Calculated properties

Task: estimate the PBEsol result for Li3In2 [R-3m].
Answer: formation energy -0.33 eV/atom
Experimentally, it has a formation enthalpy of -130.5 kJ/mol (298 K, solution calorimetry in liquid tin).

Task: estimate the r2SCAN result for tetragonal YCoGa3Ge [I4mm].
Answer: formation energy -0.48 eV/atom

Task: estimate the r2SCAN result for orthorhombic Nd2ZnO4 [Pmm2].
Answer: formation energy -2.93 eV/atom

Task: estimate the r2SCAN result for tetragonal dilithium oxide [P4/nmm].
Answer: formation energy -1.91 eV/atom
Measurements on Li2O (Fm-3m) find a formation enthalpy of -599 kJ/mol (298 K).

Task: estimate the PBE result for rhombohedral KGdS2 [R-3m].
Answer: formation energy -1.90 eV/atom

Q: What does r2SCAN give for orthorhombic LaScS3 [Pnma]?
A: The formation energy is -2.39 eV/atom.

Task: estimate the PBEsol result for L12-ordered CuPt3.
Answer: formation energy -0.11 eV/atom

Task: estimate the r2SCAN+rVV10 result for monoclinic plumbous bromide [C2/m].
Answer: formation energy -1.04 eV/atom
Experiment gives PbBr2 (PbCl2 type, Pnma) a formation enthalpy of -66.2 kcal/mol (298 K).

Q: What does r2SCAN+rVV10 give for tetragonal HgScI5 [I-4]?
A: The formation energy is -0.88 eV/atom.

Q: What does rev-vdW-DF2 give for ammonium fluoride-III?
A: The formation energy is -0.89 eV/atom.
As measured, NH4F (solid, P63mc) has a formation enthalpy of -463.96 kJ/mol (298 K).

Task: estimate the r2SCAN+rVV10 result for HoLuS3 [R32].
Answer: formation energy -2.37 eV/atom

Q: What does PBEsol give for NaTaP2 [R-3m]?
A: The formation energy is -0.52 eV/atom.

Task: estimate the r2SCAN result for tetragonal lithium zinc orthosilicate [I-4].
Answer: formation energy -2.48 eV/atom

Task: estimate the PBEsol result for cubic NaPtH3 [Pm-3m].
Answer: formation energy -0.36 eV/atom

Q: What does r2SCAN+rVV10 give for monoclinic Ba2TcO4(CN) [Cm]?
A: The formation energy is -1.90 eV/atom.

Task: estimate the r2SCAN+rVV10 result for cubic BaPtSi [P2_13].
Answer: formation energy -1.07 eV/atom

Q: What does vdW-DF3-opt2 give for YOCl [R-3m]?
A: The formation energy is -3.36 eV/atom.
Experimentally, YOCl (P4/nmm) has a formation enthalpy of -1005 kJ/mol, or -3.472 eV/atom (powder, 298 K, solution calorimetry in 4 N HCl).

Task: estimate the r2SCAN result for trigonal Hf2Pb2B [P-3m1].
Answer: formation energy -0.27 eV/atom

Task: estimate the r2SCAN result for orthorhombic manganese(III) orthophosphate [Cmcm].
Answer: formation energy -2.28 eV/atom

Task: estimate the PBE result for β-NiZn [Pm-3m].
Answer: formation energy -0.24 eV/atom

Q: What does r2SCAN give for NaCuS4 [P2/m]?
A: The formation energy is -0.36 eV/atom.

Task: estimate the rev-vdW-DF2 result for orthorhombic SnCdO2 [Imma].
Answer: formation energy -1.14 eV/atom

Task: estimate the PBE result for Ag2O [Fd-3m].
Answer: formation energy 0.10 eV/atom
In the lab, Ag2O (phase not stated) shows a formation enthalpy of -31 kJ/mol (from decomposition to the elements).

Task: estimate the HSE06 result for tetragonal CuAlSn2P4 [I-42m].
Answer: formation energy -0.27 eV/atom

Task: estimate the r2SCAN result for rhombohedral La2NiCoO6 [R-3].
Answer: formation energy -2.53 eV/atom

Q: What does r2SCAN+rVV10 give for AgSb2Se3Cl [C2/m]?
A: The formation energy is -0.39 eV/atom.

Q: What does PBEsol give for rhombohedral Rb3Sc2CrO6 [R-3m]?
A: The formation energy is -2.39 eV/atom.

Q: What does r2SCAN give for trigonal K2AuAs [P3_121]?
A: The formation energy is -0.59 eV/atom.

Q: What does r2SCAN give for cubic LiBeSb [F-43m]?
A: The formation energy is -0.34 eV/atom.

Q: What does r2SCAN+rVV10 give for tetragonal ReAl [P4/nmm]?
A: The formation energy is -0.34 eV/atom.

Q: What does PBE give for orthorhombic RbFeBr3 [Amm2]?
A: The formation energy is -1.00 eV/atom.

Q: What does PBE give for trigonal HfZrNbN3 [P-3m1]?
A: The formation energy is -1.48 eV/atom.